Formula, Space group, Case, Theory, Result, measured
SrLaAl3O7, Cmm2, -, DFT-r2SCAN, constant-volume heat capacity at 50 K 34 J/(mol K); constant-volume heat capacity at 100 K 89 J/(mol K); constant-volume heat capacity at 200 K 167 J/(mol K); constant-volume heat capacity at 298 K 214 J/(mol K); constant-volume heat capacity at 600 K 270 J/(mol K); constant-volume heat capacity at 1000 K 288 J/(mol K), -
Ni2TeS3, R-3m, -, "r2SCAN+rVV10, quasi-harmonic to first order, at constant pressure, with the electrons' part, if any", constant-pressure heat capacity C_p at 300 K computed with the r2SCAN functional 136.2 J/(mol K), -
Ti4Zn3Al, Pmmm, -, PBEsol+DMFT at 600 K with a fixed double counting, "proportion of states on the magnetic ions at the poorer edge of the DMFT band gap, defined as 0 if the gap is absent or set by a broad band 0.00 %; electronic heat capacity coefficient by DMFT 28.0 mJ/(mol K²)", -
CoAuAgIn2, P3m1, -, PBEsol+DMFT, linear specific heat coefficient γ 20.660 mJ/(mol K²), -
calcium germanide Ca2Ge3, Cmcm, -, DFT-r2SCAN, ΔE_hull 89 meV atom⁻¹; atomization energy per atom 3.71 eV per atom; electronic DOS g(E_F) 0.34 per eV per atom; unenhanced Sommerfeld coefficient γ 4.00 mJ/(mol K²); ρ_calc 4.11 g cm⁻³, -
vanadium platinum germanide VPt4Ge3, I4/mmm, in the VRu4Ge3 lattice, PBEsol+DMFT, linear specific heat coefficient γ 66.488 mJ/(mol K²), -
Yb-Ir compound YbIr, Pm-3m, -, DFT-r2SCAN, ΔE_hull 61 meV atom⁻¹; atomization energy per atom 5.20 eV per atom; electronic DOS g(E_F) 1.67 per eV per atom; unenhanced Sommerfeld coefficient γ 7.88 mJ/(mol K²); ρ_calc 16.03 g cm⁻³; formation energy per atom including spin-orbit coupling -0.642 eV per atom, -
Rh-Zn compound Rh5Zn3, Cmmm, -, DFT-r2SCAN, ΔE_hull 92 meV atom⁻¹; atomization energy per atom 4.19 eV per atom; electronic DOS g(E_F) 0.87 per eV per atom; unenhanced Sommerfeld coefficient γ 16.48 mJ/(mol K²); ρ_calc 10.89 g cm⁻³, -
Mn-Co-Ga compound MnCo3Ga4, P4/mmm, -, DFT-r2SCAN, ΔE_hull 39 meV atom⁻¹; atomization energy per atom 3.78 eV per atom; electronic DOS g(E_F) 0.36 per eV per atom; unenhanced Sommerfeld coefficient γ 6.80 mJ/(mol K²); ρ_calc 8.70 g cm⁻³, -
palladium arsenide PdAs, Pnma, -, DFT-r2SCAN, ΔE_hull 65 meV atom⁻¹; atomization energy per atom 3.78 eV per atom; electronic DOS g(E_F) 0.45 per eV per atom; unenhanced Sommerfeld coefficient γ 2.10 mJ/(mol K²); ρ_calc 8.70 g cm⁻³, -
MgCdGe2P4, I-4, -, DFT-r2SCAN, mean linear thermal expansivity at 300 K 4.815 ppm/K; overall Grueneisen parameter (T = 300 K) 0.644; Cp (300 K) 175.92 J/(mol K); entropy at 298.15 K 219.76 J/(mol K), -
CdI2-type manganese(II) iodide (MnI2), -, -, r2SCAN+U+rVV10, phonon entropy S_ph(50 K) 27.3 J/(mol K); phonon entropy S_ph(100 K) 64.5 J/(mol K); phonon entropy S_ph(200 K) 111.6 J/(mol K); phonon entropy S_ph(298 K) 140.4 J/(mol K); phonon entropy S_ph(600 K) 192.0 J/(mol K); phonon entropy S_ph(1000 K) 230.1 J/(mol K), -
NiGe2P3, Imm2, -, DFT-r2SCAN, ΔE_hull 31 meV atom⁻¹; atomization energy per atom 3.96 eV per atom; electronic DOS g(E_F) 0.25 per eV per atom; unenhanced Sommerfeld coefficient γ 3.54 mJ/(mol K²); ρ_calc 4.47 g cm⁻³, -
Ni-Cu compound Ni7Cu2, P-31m, -, PBEsol+DMFT, linear specific heat coefficient γ 131.40 mJ/(mol K²), -
titanium tin silicide Ti6Sn2Si, P-62m, -, DFT-r2SCAN, ΔE_hull 7 meV atom⁻¹; atomization energy per atom 4.87 eV per atom; electronic DOS g(E_F) 0.50 per eV per atom; unenhanced Sommerfeld coefficient γ 10.53 mJ/(mol K²); ρ_calc 5.70 g cm⁻³; formation energy per atom including spin-orbit coupling -0.507 eV per atom, -
NaVF4, P21/c, -, r2SCAN+U, phonon entropy S_ph(50 K) 10.8 J/(mol K); phonon entropy S_ph(100 K) 39.0 J/(mol K); phonon entropy S_ph(200 K) 97.2 J/(mol K); phonon entropy S_ph(298 K) 143.4 J/(mol K); phonon entropy S_ph(600 K) 238.2 J/(mol K); phonon entropy S_ph(1000 K) 312.6 J/(mol K), -
Sc4Se3S, Cmmm, -, "r2SCAN, quasi-harmonic to first order, at constant pressure, with the electrons' part, if any", constant-pressure heat capacity C_p at 300 K computed with the r2SCAN functional 192.0 J/(mol K), -
Sc-Fe-Al compound Sc12Fe6Al, Im-3, -, DFT-r2SCAN, ΔE_hull 110 meV atom⁻¹; atomization energy per atom 4.24 eV per atom; electronic DOS g(E_F) 0.90 per eV per atom; unenhanced Sommerfeld coefficient γ 40.1 mJ/(mol K²); ρ_calc 4.02 g cm⁻³, -
lanthanum nickel aluminum germanide LaNiAl4Ge2, R-3m, -, DFT-r2SCAN, ΔE_hull 0.0 meV atom⁻¹; atomization energy per atom 4.41 eV per atom; electronic DOS g(E_F) 0.18 per eV per atom; unenhanced Sommerfeld coefficient γ 3.28 mJ/(mol K²); ρ_calc 4.80 g cm⁻³, -
Fe-Co-Ni compound FeCo2Ni, R3m, -, PBEsol+DMFT, linear specific heat coefficient γ 58.08 mJ/(mol K²), -
Hf-Ti-Al compound Hf4TiAl3, Fmmm, "biaxial ε_∥ = +1.5%, (001) plane", PBEsol+DMFT, linear specific heat coefficient γ 30.296 mJ/(mol K²), -
Hf-Ag-Zn compound HfAgZn, P-6m2, -, DFT-r2SCAN, ΔE_hull 91 meV atom⁻¹; atomization energy per atom 3.66 eV per atom; electronic DOS g(E_F) 0.53 per eV per atom; unenhanced Sommerfeld coefficient γ 3.78 mJ/(mol K²); ρ_calc 11.17 g cm⁻³; formation energy per atom including spin-orbit coupling -0.088 eV per atom, -
Ti2CrCoPt2Al2, F222, -, PBEsol+DMFT, linear specific heat coefficient γ 17.712 mJ/(mol K²), -
NiPt, P3m1, "(11-20) surface, 4.0 Å film", PBEsol+DMFT, linear specific heat coefficient γ 27.06 mJ/(mol K²), -
lithium gallium bromide LiGaBr3, P21/m, -, r2SCAN+rVV10, constant-volume heat capacity at 50 K 55.0 J/(mol K); constant-volume heat capacity at 100 K 89.5 J/(mol K); constant-volume heat capacity at 200 K 113.0 J/(mol K); constant-volume heat capacity at 298 K 119.0 J/(mol K); constant-volume heat capacity at 600 K 123.0 J/(mol K); constant-volume heat capacity at 1000 K 124.0 J/(mol K), -
Ti4SiN3, P63/mmc, -, DFT-r2SCAN, ΔE_hull 32 meV atom⁻¹; atomization energy per atom 6.34 eV per atom; electronic DOS g(E_F) 0.45 per eV per atom; unenhanced Sommerfeld coefficient γ 8.40 mJ/(mol K²); ρ_calc 4.99 g cm⁻³, -
Sr-Pb compound Sr2Pb, Fm-3m, -, DFT-r2SCAN, wavenumber of the lowest-lying optical phonon at the Brillouin zone centre (negative if imaginary) 90.71 1/cm; mean linear thermal expansivity at 300 K 15.70 ppm/K; overall Grueneisen parameter (T = 300 K) 1.271; Cp (300 K) 75.09 J/(mol K); entropy at 298.15 K 149.49 J/(mol K), -
AlB2-type CrB2, P6/mmm, -, PBEsol+DMFT, linear specific heat coefficient γ 17.976 mJ/(mol K²), "Sommerfeld coefficient 12.99 mJ/(mol K²) (at a low temperature, from the heat capacity, on a single crystal)"
GaAlPBi, P-4m2, -, PET-OMAD-S (machine-learned potential), wavenumber of the lowest-lying optical phonon at the Brillouin zone centre (negative if imaginary) 35.44 1/cm; mean linear thermal expansivity at 300 K 7.882 ppm/K; overall Grueneisen parameter (T = 300 K) 0.886; Cp (300 K) 91.80 J/(mol K); entropy at 298.15 K 136.00 J/(mol K), -
Ag2Zn5Al, Pbam, -, DFT-r2SCAN, ΔE_hull 63 meV atom⁻¹; atomization energy per atom 2.06 eV per atom; electronic DOS g(E_F) 0.28 per eV per atom; unenhanced Sommerfeld coefficient γ 5.28 mJ/(mol K²); ρ_calc 7.81 g cm⁻³, -
Ru-Ir-Ga compound RuIrGa2, Fm-3m, -, DFT-r2SCAN, ΔE_hull 0.0 meV atom⁻¹; atomization energy per atom 5.24 eV per atom; electronic DOS g(E_F) 0.24 per eV per atom; unenhanced Sommerfeld coefficient γ 2.28 mJ/(mol K²); ρ_calc 13.22 g cm⁻³; formation energy per atom including spin-orbit coupling -0.447 eV per atom, -
Dy2O2(SO4) (dysprosium oxysulfate), C2/c, -, DFT-r2SCAN, phonon entropy S_ph(50 K) 12.6 J/(mol K); phonon entropy S_ph(100 K) 46.8 J/(mol K); phonon entropy S_ph(200 K) 114.3 J/(mol K); phonon entropy S_ph(298 K) 170.1 J/(mol K); phonon entropy S_ph(600 K) 296.1 J/(mol K); phonon entropy S_ph(1000 K) 401.4 J/(mol K), -